DFT results

According to HSE06 with spin–orbit coupling, electrons in K3Si(NO3)F6 (space group P63/mmc) (remark: The electrons are so heavy that they may hop rather than move in bands, which the calculation assumes) has a largest ratio of power factor to scattering time at 300 K of 4.2 ×10¹⁰ W/(m K² s), a largest ratio of power factor to scattering time at 600 K of 4.3 ×10¹⁰ W/(m K² s) and a largest ratio of power factor to scattering time at 900 K of 3.4 ×10¹⁰ W/(m K² s).
According to r2SCAN, F7KRb2Zn2 (space group I4/mmm) has an electron DOS effective mass of 0.49 m_0, an effective density of states for electrons at T = 300 K of 8.5e+18 cm⁻³, an energy difference between the first and second conduction bands of 1.49 eV, a hole effective mass of 2.1 m_0, a m*_DOS,h of 6.6 m_0 and an effective density of states at the valence band edge at 300 K of 4.3e+20 cm⁻³.
At the r2SCAN+rVV10 level, amorphous Hf78Y22 oxynitride with 47% N (remark: a learned potential made the glass) shows a high-frequency dielectric constant ε∞ of 5.64 and a static relative permittivity of 23.3.
According to r2SCAN with HSE06 band edges, vanadium on the Ca site in Ca2V2O7 (calcium pyrovanadate) (space group C2/m) (defect formation energy minimized over growth conditions) has an E_form at the VBM (q = +2) of -4.69 eV, an E_form at the VBM (q = +1) of -2.38 eV, an E_form at the VBM (q = 0) of 1.03 eV and an E_form at the VBM (q = -3) of 15.74 eV.
According to MACE-MPA-0 (machine-learned potential), face-centered cubic palladium has a volume per atom of 15.5 Å³/atom. When it is measured, the volume is 14.75 Å³/atom (diffraction).
At the r2SCAN level, Al2CuNi (space group R3m) shows a lowest zone-centre optic mode frequency (negative when imaginary) of 100.9 cm⁻¹.
According to r2SCAN with spin–orbit coupling, ZnGa2Te4 (zinc gallium telluride) (space group P-42m) (remark: The undoped crystal's own electrons and holes change the coefficient by 10 μV/K or more up to 10¹⁸ per cm³ at 900 K, and the second set's often at heavier doping and lower temperature too. Those values hang on the gap, and on giving electrons and holes the same relaxation time. r2SCAN usually makes a gap too narrow. HSE06 gives these bands a gap of 1.08 eV) has a thermopower S (undoped, T = 600 K) of -296 uV/K and a thermopower S (undoped, T = 900 K) of -214 uV/K.
At the r2SCAN level, As2Cu4Sr (space group R-3m) shows a calculated electronic band gap of 0.00 eV.